According to r2SCAN, La2IrGe2 in #12 has a V/N of 23.9 Å3/atom. According to HSE06, TaAs2 in #2 has a V/N of 17.8 Å3/atom. At the r2SCAN level, NdNi2Sn2 in #129 shows a V/N of 19.7 Å3/atom. As measured, NdNi2Sn2 (I4/mmm) has a volume of 19.69 Å³/atom (diffraction). According to r2SCAN+rVV10, Al4SbAs3 in #215 has a V/N of 24.3 Å3/atom. According to LDA, Kr in #225 (at 3 GPa) has a V/N of 30.5 Å3/atom. According to HSE06, CaZn2Ga3 in #191 has a V/N of 19.4 Å3/atom. At the PBEsol level, Ag3Zn6Ga2BO12 in #23 (+0.75% biaxial strain in the (010) plane) shows a V/N of 11.8 Å3/atom. According to r2SCAN+rVV10, RuWO5 in #2 has a V/N of 11.1 Å3/atom. At the r2SCAN+rVV10 level, LaNiI in P63/mmc shows a V/N of 29.2 Å3/atom. At the r2SCAN level, AgZn2Ga4 in P1 shows a V/N of 17.5 Å3/atom. At the r2SCAN level, VGaAl2 in I4/mmm shows a V/N of 14.4 Å3/atom. According to r2SCAN+D3(BJ), NSe2O in #2 has a V/N of 19.4 Å3/atom.